Measured properties

- (NH4)H2PO4 (H2_2 (KH2PO4 type), I-42d, Z = 4): volume of the conventional unit cell (lab-measured) 424.7 Å³
- UNiC2 (P4/nmm, 8 atoms per cell, polycrystal, powder X-ray diffraction): volume of the conventional unit cell (lab-measured) 90.52 Å³
- C12H22CoO6 (P-1, 41 atoms per cell, 295 K, diffraction): volume of the conventional unit cell (lab-measured) 397.4 Å³
- CdH4C4N8 (P21/c, Z = 4, 293 K, diffraction): volume of the conventional unit cell (lab-measured) 761.6 Å³
- TaN (P-62m, Z = 3, diffraction): volume of the conventional unit cell (lab-measured) 68.06 Å³
- Fe3O4 (magnetite, inverse spinel, Fd-3m, 56 atoms per cell, Fe:O ratio 0.750): volume of the conventional unit cell (lab-measured) 591.4 Å³
- AgCl (rock salt, Fm-3m, Z = 4): volume of the conventional unit cell (lab-measured) 171.5 Å³
- UAg2W2O10 (Pnma, 60 atoms per cell, diffraction): volume of the conventional unit cell (lab-measured) 813.5 Å³
- Cr3GaN (perovskite, Pm-3m, 5 atoms per cell): volume of the conventional unit cell (lab-measured) 58.21 Å³
- C7H14NO2 (P-1, Z = 2, 296 K, diffraction): volume of the conventional unit cell (lab-measured) 414.8 Å³
- C4H8NO6SeV (P-1, 42 atoms per cell, 100 K, diffraction): volume of the conventional unit cell (lab-measured) 421.9 Å³
- CHO2N5 (P21, Z = 4, 123 K, diffraction): volume of the conventional unit cell (lab-measured) 402.4 Å³
- LiCdP (F-43m, Z = 4, experimental value quoted from Pearson's Handbook): volume of the conventional unit cell (lab-measured) 225.5 Å³
- MnC4O2N8H4 (P21/c, 38 atoms per cell, 293 K, diffraction): volume of the conventional unit cell (lab-measured) 415.7 Å³
- TbCuSb2 (P4/nmm, 8 atoms per cell, diffraction): volume of the conventional unit cell (lab-measured) 178.7 Å³
- Tl2Ba2Ca3Cu4O12 (tetragonal, I4/mmm, 46 atoms per cell, unspecified oxygen excess delta): volume of the conventional unit cell (lab-measured) 622.3 Å³